Simulation summary

* LiYNpS₄ (space group Imma): r²SCAN+rVV10 E_hull 47 meV atom⁻¹, cohesive energy per atom 5.28 eV/atom, density ρ 4.40 g/cm^3, E_form (SOC) -1.965 eV/atom
* NdNiAl₄(010) surface (space group Cmcm), outermost layer 2 Al, subsurface Al and, on the other side, outermost layer Al, subsurface Nd: r2SCAN meta-GGA average surface energy 1.42 J/m^2, average of the principal surface stresses (mean of both faces, tension positive) 0.3 N/m
* YPd2Sn (space group Fm-3m), at 7.5 GPa: GGA-PBEsol lowest optical phonon frequency at Γ (imaginary shown as negative) 84.62 cm^-1, λep 0.988, electronic mean free path ℓ at 300 K 2.745 nm; vs expt.: YPd2Sn (Fm-3m) at ambient pressure: electron–phonon coupling constant = 0.7 (polycrystal, by McMillan's formula, inverted McMillan formula from Tc and the Debye temperature)
* Rb₃ScPa₂Te₆ (space group C2/m): r²SCAN+rVV10 occupied Pa 5f band center relative to the Fermi level -0.76 eV, number of electrons in occupied 5s states per Te atom 1.7, occupied Te 5s band center relative to the Fermi level -11.53 eV, number of electrons in occupied 5p states per Te atom 4.6, occupied Te 5p band center relative to the Fermi level -3.21 eV
* CuSc2InS4 (space group Cmcm): r2SCAN meta-GGA B0 62 GPa
* AuTeO₄ (space group P2₁/c): r2SCAN meta-GGA bare plasma frequency ωpl 0.62 eV, square root of the mean-square Fermi velocity 1.65 ×10⁵ m/s, λ × ρ0 253 ×10⁻¹⁶ Ω m², smallest principal plasma frequency 0.53 eV, ħω_p (max) 0.67 eV, ρλ along the most favorable axis 207 ×10⁻¹⁶ Ω m²
* YSbF₈ (space group P2₁/m), electrons as charge carriers: r²SCAN + SOC thermoelectric power (TEP) at 600 K with doping of 1e+18 per cubic centimetre -576 uV/K, thermoelectric power (TEP) at 600 K with doping of 1e+19 per cubic centimetre -378 uV/K, thermoelectric power (TEP) at 600 K with doping of 1e+20 per cubic centimetre -191 uV/K, thermoelectric power (TEP) at 600 K with doping of 1e+21 per cubic centimetre -58 uV/K
* LaInPO (space group R-3m): r2SCAN meta-GGA calculated minimum direct band gap 2.00 eV
* Hf₂TiO₃ (space group P6̄2m): r²SCAN+rVV10 density ρ 10.66 g/cm^3, energy relative to competing phases 128 meV atom⁻¹, cohesive energy per atom 7.29 eV/atom, DOS at the Fermi level 0.03 per eV per atom
* SrCa3Hf4O12 (space group Pm), Sb substituting for Ca (site 2 of 3), 1 in 6: r²SCAN+rVV10 total magnetization of the cell 1 μ_B, maximum local spin moment 0.182 μ_B
* Fe₃Ir(001) surface (space group P4/mmm), outermost layer FeIr, subsurface 2 Fe: r2SCAN meta-GGA work function 4.37 eV
* CrGeWO6 (space group P42nm), at 300 K: r²SCAN+U cubic force at classical thermal amplitudes (% of harmonic) 12, four-phonon scattering as a percentage of all scattering of heat-carrying phonons 2, 100 × κC/(κP + κC) 1
* Ti₆C₂ON₃ (space group C2/m): r2SCAN meta-GGA spectral extent of optical hyperbolicity 0.00 eV, mean interband ε″ (800–2500 nm) 41
* MoIr₃ (space group P6₃/mmc), temperature: 600 K: r2SCAN meta-GGA frequency below which phonons contribute 50% of κL 104 cm^-1, frequency below which phonons contribute 90% of κL 166 cm^-1
* K₂NaAlAs₂ (space group Ibam): PBEsol, with HSE06's band energies acoustic-phonon resistivity share ρac/ρ for electrons (nearest 5%) 0.00 %, electron transport relaxation time τe 30 fs, mobility of electrons along the most favourable axis, calculated with full matrix elements 300 cm²/Vs, thermopower magnitude at an electron density of 10¹⁸ cm⁻³ from the same model 260 uV/K, HSE06 electron DOS effective mass 0.18 mₑ, n-type weighted mobility μn(md*/m0)^(3/2) 21 cm²/Vs
* Na2PmYTe4 (space group P2/m): r²SCAN+rVV10 shifted to the HSE06 gap (remark: 4f levels left out) calculated absorption edge offset above Eg 0.99 eV, photon energy at which the direct absorption coefficient reaches 10 μm⁻¹ 2.83 eV, α_direct at λ = 589 nm 0.12 per μm, ideal solar cell efficiency for a 0.5 μm thick absorber with direct absorption only 8.0 %
* Sr3CaO4 (space group Pm-3m), electrons: HSE06 + SOC thermoelectric power (TEP) at 600 K with doping of 1e+18 per cubic centimetre -610 uV/K, thermoelectric power (TEP) at 600 K with doping of 1e+19 per cubic centimetre -412 uV/K, thermoelectric power (TEP) at 600 K with doping of 1e+20 per cubic centimetre -220 uV/K, thermoelectric power (TEP) at 600 K with doping of 1e+21 per cubic centimetre -71 uV/K
* KLuP₂O₇ (space group P2₁/c): r2SCAN meta-GGA magnitude of the Lu quadrupole coupling constant 763 MHz, highest Lu NQR frequency 156 MHz
* Ir₂InB (space group P6̄2m): r2SCAN meta-GGA density ρ 14.10 g/cm^3, energy relative to competing phases 6 meV atom⁻¹, cohesive energy per atom 5.97 eV/atom, DOS at the Fermi level 0.25 per eV per atom
* HfCo2B2 (space group I4/mmm), Rh substituting for Co, 25% Rh: r2SCAN meta-GGA average DOS within approximately ±0.4 eV of the Fermi level 0.376 states/eV per atom
* TeSe₂ (space group R3̄m): r²SCAN+rVV10 shifted to the HSE06 gap calculated absorption edge offset above Eg 0.44 eV, photon energy at which the direct absorption coefficient reaches 10 μm⁻¹ 1.24 eV, α_direct at λ = 589 nm 45 per μm, ideal solar cell efficiency for a 0.5 μm thick absorber with direct absorption only 8.6 %
* Ba₂InF₇ (space group P2₁/c): r2SCAN meta-GGA density ρ 5.39 g/cm^3
* InGa2BP4 (space group R3m), on the lattice of InGa2BAs4: HSE06 hybrid DFT calculated Eg (direct) 0.692 eV
* CaAgBiF₆ (space group P4₂nm): r2SCAN meta-GGA maximum electronic contribution to the Pockels coefficient 0.73 pm/V